First-principles data

KOH·4H2O (I4_1md, No. 109), ISPIN = 1 by r2SCAN+rVV10 => atomic volume 7.8 Å^3/atom [experiment: KH9O5 (P21/c): volume = 9.34 Å³/atom (diffraction)]
Sr2Ir3Zn14 (R-3m, No. 166) by r2SCAN => atomic volume 16.5 Å^3/atom
Na7TlSe2 (I4/mmm) by r2SCAN+rVV10 => atomic volume 26.8 Å^3/atom
Rb2Se3 (Cmc2_1, No. 36) by r2SCAN+rVV10 => atomic volume 33.0 Å^3/atom [experiment: volume = 34.02 Å³/atom (diffraction)]
ilmenite-type cobalt metatitanate by r2SCAN+U => atomic volume 10.3 Å^3/atom [experiment: volume = 10.31 Å³/atom (diffraction)]
wurtzite zinc(II) oxide (P6_3mc, No. 186) by PET-OMAD-S+D3(BJ) (machine-learned potential) => atomic volume 11.6 Å^3/atom [experiment: volume = 11.90 Å³/atom (293 K, diffraction)]
lithium nickelate (C2/m, No. 12) by r2SCAN => atomic volume 8.3 Å^3/atom
O3-NaCoO2 (R-3m), at 10 GPa by PBE => atomic volume 9.1 Å^3/atom
barium triselenide (P-42_1m, No. 113), +1.5% (001) biaxial strain by PBEsol => atomic volume 27.4 Å^3/atom [experiment: unstrained BaSe3 (P-421m): volume = 28.15 Å³/atom (diffraction)]
ordered Ge0.125Si0.875 (P3m1, No. 156) by PET-OMAD-S (machine-learned potential) => atomic volume 20.3 Å^3/atom
SrGeH6 (R-3m, No. 166) by r2SCAN+rVV10 => atomic volume 10.1 Å^3/atom
fluorite-type PtIn2 by PBEsol => atomic volume 21.6 Å^3/atom [experiment: volume = 21.48 Å³/atom (diffraction)]
elpasolite Cs2NaLuBr6 (Fm-3m) by HSE06 => atomic volume 36.8 Å^3/atom
Na3LuF6 (Cm) by r2SCAN+rVV10 => atomic volume 12.6 Å^3/atom
AlB2P2As (I-4m2), +0.5% uniaxial strain along [001] by PBEsol => atomic volume 15.0 Å^3/atom
ScNb3O6 (Cm, No. 8) by r2SCAN => atomic volume 12.3 Å^3/atom
β-cuprous bromide by GFN1-xTB (tight binding) => atomic volume 24.5 Å^3/atom [experiment: volume = 23.77 Å³/atom (diffraction)]
TaTiPd2Si4 (Pm, No. 6), at p = 5 GPa by r2SCAN => atomic volume 14.6 Å^3/atom
rock-salt sodium bromide, -1% (110) biaxial strain by SCAN => atomic volume 25.7 Å^3/atom [experiment: unstrained NaBr (Fm-3m): volume = 26.65 Å³/atom (305 K, diffraction)]
HgZn2 (P6/mmm, No. 191) by r2SCAN+rVV10 => atomic volume 17.9 Å^3/atom
Ba2Se2S (I4_1md, No. 109) by r2SCAN+rVV10 => atomic volume 29.8 Å^3/atom
ZrNbC (R3m) by LDA => atomic volume 14.9 Å^3/atom
Tl (Im-3m) by PET-OMAD-S (machine-learned potential) => atomic volume 28.5 Å^3/atom [experiment: volume = 29.25 Å³/atom (diffraction)]
ZnSiN2 (R-3m), +1% biaxial strain in the (11-20) plane by PET-OMat-S (machine-learned potential) => atomic volume 8.9 Å^3/atom
Pb5Te3I4 (P-1, No. 2) by r2SCAN+rVV10 => atomic volume 39.6 Å^3/atom
ScPtSi (Pnma, No. 62) by r2SCAN => atomic volume 16.6 Å^3/atom
zinc-blende cadmium(II) selenide (F-43m, No. 216), +2.4% (111) biaxial strain by PET-MAD-S 1.6+D3(BJ) (machine-learned potential) => atomic volume 29.1 Å^3/atom [experiment: unstrained CdSe (P63mc): volume = 28.05 Å³/atom (diffraction)]
AuInBi (P4/nmm, No. 129) by PBEsol => atomic volume 25.8 Å^3/atom
olivine-type beryllium aluminum oxide by r2SCAN => atomic volume 8.1 Å^3/atom [experiment: volume = 8.16 Å³/atom (diffraction)]
RbLi2Au2 (I4/mmm, No. 139) by r2SCAN => atomic volume 23.9 Å^3/atom
ordered Sr0.5Ca0.5WO4 (I-4, No. 82) by PBE => atomic volume 14.4 Å^3/atom
chromium(III) arsenate (P2_1/c, No. 14) by PBE+U => atomic volume 9.9 Å^3/atom